DFT results

formula & space group & system & functional & remark & result & measured \\
\hline
Cs$_{2}$Rb$_{2}$Cu$_{2}$PAs & Pm & - & r²SCAN & - & V/N 32.1 Å3/atom & - \\
W2Se3Te & Pm & sheet, 1 layer & r2SCAN+D3(BJ) & - & energy of cleavage 0.39 J m-2 & - \\
Y$_{8}$RuZn$_{2}$ & C2/m & - & r²SCAN & - & V/N 26.6 Å3/atom & - \\
Y$_{2}$ZnSe$_{4}$ & R$\bar{3}$m & neutral vacant selenium site (VSe), μ_Se at the Se-rich limit & r²SCAN & - & E$_{f}$ 3.74 eV & - \\
KNaHgGe & P21/m & - & r2SCAN with spin-orbit coupling & - & r2SCAN+SOC band gap 0.00 eV & - \\
LiMnVF$_{6}$ & P321 & - & r2SCAN+U & - & C$_{11}$ 123 GPa; C$_{12}$ 59.1 GPa; C$_{13}$ 68.5 GPa; C$_{33}$ 120 GPa; C$_{44}$ 50.6 GPa; C$_{14}$ -6.1 GPa & - \\
La2IrAu3Al4 & P-4m2 & - & r²SCAN & - & bare conduction-electron plasma energy E$_{p}$ 4.08 eV; minimum unscreened ħω_p over polarizations 2.30 eV; energy of the lowest plasmon mode 13.06 eV; −ε$_{1}$/ε$_{2}$ at 633 nm 0.23; total solar absorptance of an opaque surface 39 %; VLT (10 nm film) 30 % & - \\
Mn$_{3}$WO$_{6}$(11$\bar{2}$0) surface & R$\bar{3}$ & terminated by a half-occupied layer of Mn over 2 O, from the bulk band edges & HSE06 & - & surface ionization potential 4.78 eV & - \\
BaNb$_{7}$O$_{9}$ & P4/mmm & - & r²SCAN & - & bulk elastic modulus 216 GPa & - \\
Ca3SiO5 & P63mc & - & r²SCAN & - & BTE-calculated LTC along the a axis at room temperature using r2SCAN 3.54 W/m-K; BTE-calculated b-direction phonon thermal conductivity κ$_{ph}$ at room temperature in r2SCAN 3.54 W/m-K; κ$_{L}$,c(300 K) from DFT (r2SCAN) + phonon BTE 3.58 W/m-K; mean free path above which phonons carry half of the heat at room temperature (Boltzmann transport, r²SCAN) 16.3 nm; average lattice thermal conductivity κ$_{L}$ at room temperature without isotope scattering (Boltzmann transport equation, r2SCAN) 3.58 W/m-K; four-phonon contribution to the total scattering rate of heat-carrying phonons at room temperature (BTE, r2SCAN) 10.0 % & - \\
Ta$_{2}$NbMo & Fm$\bar{3}$m & - & r²SCAN & - & plasma frequency ω$_{p}$ 8.36 eV; RMS Fermi velocity 6.64 ×10⁵ m/s; λ × ρ$_{0}$ 4.96 ×10⁻¹⁶ Ω m² & - \\
LaPdIn$_{2}$ & Cmcm & - & LDA & - & bulk elastic modulus 90 GPa & - \\
ScAg$_{2}$SbS$_{4}$ & P2/m & - & PBEsol & without LO-TO splitting & highest-frequency Γ mode without LO–TO splitting 272 cm⁻¹ & - \\
ReTe$_{2}$ & P$\bar{1}$ & - & r2SCAN+rVV10 & - & distance to the convex hull 57 meV/atom; atomisation energy per atom 4.44 eV/atom; density ρ 9.47 g/cm³; formation energy E$_{f}$ calculated with spin–orbit coupling (SOC) -0.075 eV/atom & ReTe2 (orthorhombic, Pbca): density = 9.712 g/cm³ (calculated from lattice constants) \\
hcp Al & - & - & r²SCAN & - & root mean square atomic displacement (Al, ∥ c, 298 K) 0.101 angstrom; rms thermal displacement of Al atoms normal to the c axis at 298 K 0.095 angstrom & - \\
Li$_{2}$YBiTe$_{4}$ & P2/m & - & r²SCAN & doubtful & conduction-band effective mass 0.28 m₀ & - \\
Y$_{2}$MgSnC & P4/mmm & - & r²SCAN & - & shear elastic modulus 70.2 GPa; modulus of elasticity in tension 165 GPa; Poisson's ratio ν 0.17; density ρ 5.16 g/cm³; hydrostatic bulk modulus 84.4 GPa; universal elastic anisotropy index 0.07 & - \\
Th$_{2}$N$_{2}$S & P$\bar{3}$m1 & p-type conduction & HSE06 + SOC & - & Seebeck coefficient α for a doping density of 1e+18/cm³ at 600 K 694 μV/K; Seebeck coefficient α for a doping density of 1e+19/cm³ at 600 K 495 μV/K; Seebeck coefficient α for a doping density of 1e+20/cm³ at 600 K 297 μV/K; Seebeck coefficient α for a doping density of 1e+21/cm³ at 600 K 106 μV/K & - \\
Ca$_{2}$IrCu & P4/mmm & 193Ir Mössbauer spectrum & r²SCAN & - & δ$_{IS}$ (Ir, rel. to Ir metal) 1.23 mm/s & - \\
Ni$_{2}$Fe$_{3}$Te$_{3}$ & Cmcm & - & r²SCAN & - & largest atomic magnetic moment 3.14 μB; magnetisation μ$_{0M}$ 0.00 T; unsigned degree of spin polarisation at E$_{F}$ 0.00 %; energy by which FM order is favored over the best competing order -47 meV per magnetic atom & - \\
RbGe$_{3}$NbO$_{9}$ & P$\bar{6}$c2 & - & r²SCAN & - & Frohlich constant for electrons 4.07; polaron binding energy for electrons 277 meV; Fröhlich electron-phonon coupling parameter for holes 7.26; average ħω_LO 65 meV & - \\
Pb$_{2}$GeSe$_{4}$ & P2$_{1}$/m & - & LC-ωPBE & - & calculated lowest direct band-gap energy E$_{dir}$ 5.870 eV & Pb2GeSe4 (I-43d): band gap = 1.42 eV (optical) \\
AgVF$_{6}$ & C2/m & uniaxial [010] strain of +2% & PBEsol & - & longest F–X distance (X = first-shell neighbor) 1.794 angstrom; average strain perpendicular to the loading direction -1.043 % & - \\
BaMg$_{2}$O$_{3}$ & Immm & under 4 GPa pressure & PBEsol & - & lowest Γ-point phonon frequency excluding acoustic modes (imaginary reported as negative) 118.2 cm⁻¹; Tr(κ$_{L}$)/3 at room temperature 11.32 W/m-K; direction-averaged lattice contribution to the thermal conductivity at room temperature with every element isotopically pure 11.56 W/m-K & - \\